Simulation summary

- ruthenium oxide (RuO$_2$) in #60: r2SCAN mean Bader charge (Ru) 1.87 e, mean Bader charge (O) -0.93 e
- La$_2$UTc$_2$ intermetallic in #15, (221) facet: r2SCAN+rVV10 surface energy 1.27 J/m2
- tetragonal spinel Cu$_2$GeO$_4$: r2SCAN calculated band gap 1.59 eV
- lithium manganese oxide (Li$_6$Mn$_2$O$_7$) in #2: r2SCAN+U mean Bader charge (Li) 0.89 e, mean Bader charge (Mn) 1.98 e, mean Bader charge (O) -1.33 e
- Ni$_9$RhPt$_2$ intermetallic in #123: r2SCAN site moments (Rh) 0.89 μB, site moments (Pt) 0.35 μB
- Sc2Mn3Ir in C2/m: r2SCAN resistivity times mean free path along worst axis 17.6 ×10⁻¹⁶ Ω m², spin polarisation of current 15 %
- Sc5MgIn4 in Pmmm: r2SCAN electrons per atom (filled shells, Sc 3d) 1.9, band centre from the Fermi level (filled shells, Sc 3d) -1.27 eV, electrons per atom (filled shells, In 5s) 1.2, band centre from the Fermi level (filled shells, In 5s) -5.84 eV, electrons per atom (filled shells, In 5p) 2.5, band centre from the Fermi level (filled shells, In 5p) -2.42 eV
- C$_8$H$_{10}$ in #14, at 4 GPa: r2SCAN+D3(BJ) volume 6.9 Å³/atom [experiment: C8H10 (P21/c) at ambient pressure: volume 9.18 Å³/atom (160 K, diffraction)]
- K2 S2 Se1 in #36: r2SCAN+rVV10 shifted to the HSE06 gap refractive index at long wavelengths 2.17, electronic permittivity 4.71, refractive index at 589 nm 2.44, birefringence at long wavelengths 0.539, birefringence at 589 nm 0.802, onset of direct absorption at 1 per μm 2.05 eV
- Ga2 S1 Se2 in #12: TASK electron effective mass 0.43 m_e
- orthorhombic Sr$_2$Si, Er substitutional on Sr (Er$_\text{Sr}$), site 4c at 0.15 0.25 0.58: HSE06 (remark: further charges may be stable; 4f levels left out) transition level above valence band (+1/0) 0.82 eV, transition level below conduction band (+1/0) 0.00 eV
- MgPtPuO6 in P-31c: r2SCAN electron mass (in the ab plane) 22 m_e
- cesium potassium thorium telluride (Cs$_3$KTh$_2$Te$_6$) in #12: r2SCAN+rVV10 mean Bader basin volume (Cs) 41.6 Å³, mean Bader basin volume (K) 22.4 Å³, mean Bader basin volume (Th) 24.8 Å³, mean Bader basin volume (Te) 53.6 Å³
- cesium potassium tin sulfide (CsKSnS$_3$) in #12: r2SCAN+rVV10 electrons per atom (filled shells, Cs 5p) 6.0, band centre from the valence band top (filled shells, Cs 5p) -7.24 eV, electrons per atom (filled shells, K 3p) 6.0, band centre from the valence band top (filled shells, K 3p) -12.66 eV, electrons per atom (filled shells, Sn 5s) 1.1, band centre from the valence band top (filled shells, Sn 5s) -7.78 eV
- Sr3B6O11(OH)2 in P-1: r2SCAN energy above hull 0.0 meV/atom, cohesive energy 6.21 eV/atom, density 3.57 g/cm³
- Br1 Cl2 Li1 Pb1 in #63: r2SCAN+rVV10 energy above hull 52 meV/atom, cohesive energy 3.33 eV/atom, density 4.74 g/cm³, formation energy with spin-orbit coupling -1.503 eV/atom
- γ-Sr$_2$GeSe$_4$, -0.75% biaxial strain in the (001) plane: r2SCAN longest distance from Se to its first shell of neighbours 2.377 Å, strain normal to the (001) plane 0.501 %
- Y2NpN4 in Pbam: r2SCAN electron mass (along c) 0.87 m_e, electron mass (along a) 0.91 m_e, electron mass (along b) 9.1 m_e
- Cl1 Dy1 Mo1 O4 in #12, F substitutional on O (F$_\text{O}$), site 8j at 0.2 0.31 0.15: r2SCAN with HSE06 band edges zero phonon line (hole capture at charge 0) 2.67 eV, relaxation energy (hole capture at charge 0) 1.53 eV, mean phonon energy (hole capture at charge 0) 56 meV, classical barrier to nonradiative capture (hole capture at charge 0) 0.21 eV, emission peak if radiative (hole capture at charge 0) 1.14 eV, emission width at 300 K (hole capture at charge 0) 0.77 eV
- barium neodymium manganese oxide (BaNd$_2$Mn$_2$O$_7$) in #139: r2SCAN+U spin polarisation of current 100 %
- Ba2CaO2F2 in I4/mmm: r2SCAN volume 18.8 Å³/atom
- Au2 K1 P1 Se4 in #23, at 3 GPa: PBEsol lowest optical phonon at the zone centre (negative if imaginary) -32.00 cm⁻¹
- lithium silver mercury fluoride (Li$_2$AgHgF$_8$) in #2: r2SCAN + spin-orbit coupling orbital moments (spins along [−0.95 1 −0.02], Hg) 0.059 μB, orbital moments (spins along [1 0.91 −0.99], Hg) 0.061 μB
- Ba$_3$Bi intermetallic in #11: r2SCAN+rVV10 shear modulus 8.7 GPa, Young's modulus 21.8 GPa, Poisson ratio 0.25, density 4.89 g/cm³, hydrostatic bulk modulus 14.2 GPa, universal anisotropy index 1.1
- strontium tin germanide (Sr$_6$SnGe$_2$) in #71: r2SCAN net spin moment (with spin-orbit coupling) 1.96 μB per formula unit
- tungsten oxide (WO$_3$) in #204: r2SCAN (remark: has imaginary modes; without LO-TO splitting) highest zone-center phonon 1025 cm-1
- ZnGaAsS in R3m: HSE06 magnetic moment 0.00 μB/atom
- As4 Ca3 Mn3 O16 in #14: r2SCAN+U shifted to the HSE06 gap refractive index at long wavelengths 1.74, electronic permittivity 3.01, refractive index at 589 nm 1.76, birefringence at long wavelengths 0.025, birefringence at 589 nm 0.027, Abbe number 44
- Bi$_2$Se$_3$O$_{10}$ (100)/Y$_3$GaO$_6$ (110) heterojunction: r2SCAN+rVV10 with HSE06 band edges valence offset (film less substrate) -0.82 eV
- zirconium antimonide (ZrSb) in #63, recoil-free γ-ray resonance absorption by antimony-121: r2SCAN mean isomer shift against InSb 1.04 mm/s
- As1 Se3 Tl3 in #160: GW (G₀W₀@PBEsol) calculated smallest direct gap 0.700 eV [experiment: band gap 1.3 eV]
- Ca4 N2 Se1 in #63: r2SCAN electron Frohlich coupling 1.51, electron polaron binding 65 meV, electron polaron mass 0.58 m_e, hole Frohlich coupling 2.88, hole polaron binding 129 meV, hole polaron mass 3.4 m_e